Calculated properties

TaVN2 (space group P-6m2) / PET-OMat-S (machine-learned potential) / second-order elastic constant C44 190.7 GPa / Poisson's ratio (Voigt–Reuss–Hill average) 0.217 / longitudinal sound speed in the polycrystalline material 7.517 km s⁻¹ / v_t (polycrystal) 4.520 km s⁻¹ / θ_D^el 694.6 K
TiSi3C4 (space group P-4m2, No. 115) / PET-OMat-S (machine-learned potential) / second-order elastic constant C44 54.65 GPa / Poisson's ratio (Voigt–Reuss–Hill average) 0.305 / longitudinal sound speed in the polycrystalline material 9.505 km s⁻¹ / v_t (polycrystal) 5.037 km s⁻¹ / θ_D^el 749.3 K
K (space group Im-3m), at 6 GPa / PBE / second-order elastic constant C44 6.22 GPa / Poisson's ratio (Voigt–Reuss–Hill average) 0.430 / longitudinal sound speed in the polycrystalline material 4.049 km s⁻¹ / v_t (polycrystal) 1.420 km s⁻¹ / θ_D^el 139.3 K; vs measured: K (Im-3m) at ambient pressure: longitudinal speed of sound = 2600 m/s, Debye temperature = 91 K (low-temperature value); K (bcc, Im-3m) at ambient pressure: Poisson's ratio = 0.35, transverse speed of sound = 1230 m/s, or 1.23 km/s; K (cubic, Im-3m) at ambient pressure: C44 = 1.88 GPa (single crystal, 295 K)
ordered HgS0.25Se0.5Te0.25 (space group P3m1, No. 156), lattice parameters set to Cd4SSe2Te values / PBE / second-order elastic constant C44 10.37 GPa / Poisson's ratio (Voigt–Reuss–Hill average) 0.382 / longitudinal sound speed in the polycrystalline material 2.885 km s⁻¹ / v_t (polycrystal) 1.261 km s⁻¹ / θ_D^el 135.8 K
Cd2HgSe3 (space group I-4m2, No. 119) / PET-OMAD-S (machine-learned potential) / second-order elastic constant C44 21.70 GPa / Poisson's ratio (Voigt–Reuss–Hill average) 0.370 / longitudinal sound speed in the polycrystalline material 3.295 km s⁻¹ / v_t (polycrystal) 1.496 km s⁻¹ / θ_D^el 164.6 K
half-Heusler TiRhSb (space group F-43m) / PBEsol / second-order elastic constant C44 65.34 GPa / Poisson's ratio (Voigt–Reuss–Hill average) 0.329 / longitudinal sound speed in the polycrystalline material 5.425 km s⁻¹ / v_t (polycrystal) 2.738 km s⁻¹ / θ_D^el 344.9 K
D022 titanium trialuminide / EAM (force field) (remark: doubtful: it relaxed to a cell whose proportions differ from the given one's by over 8%) / second-order elastic constant C44 24.45 GPa / Poisson's ratio (Voigt–Reuss–Hill average) 0.316 / longitudinal sound speed in the polycrystalline material 4.922 km s⁻¹ / v_t (polycrystal) 2.552 km s⁻¹ / θ_D^el 330.3 K; vs measured: C44 = 92 GPa (tetragonal, single crystal), Poisson's ratio = 0.16 (single crystal), Debye temperature = 681 K (single crystal, 295 K, from elastic constants, ultrasonic velocities)
MoGeC2 (space group R3m) / PET-MAD-S 1.6 (machine-learned potential) / second-order elastic constant C44 70.53 GPa / Poisson's ratio (Voigt–Reuss–Hill average) 0.295 / longitudinal sound speed in the polycrystalline material 6.803 km s⁻¹ / v_t (polycrystal) 3.667 km s⁻¹ / θ_D^el 525.8 K
AgNi2Sn (space group Fm-3m, No. 225) / PBEsol / second-order elastic constant C44 83.42 GPa / Poisson's ratio (Voigt–Reuss–Hill average) 0.397
V3HfCN3 (space group P4mm, No. 99) / SevenNet-0 (machine-learned potential) / second-order elastic constant C44 6.11 GPa / Poisson's ratio (Voigt–Reuss–Hill average) 0.432 / longitudinal sound speed in the polycrystalline material 6.000 km s⁻¹ / v_t (polycrystal) 2.070 km s⁻¹ / θ_D^el 327.3 K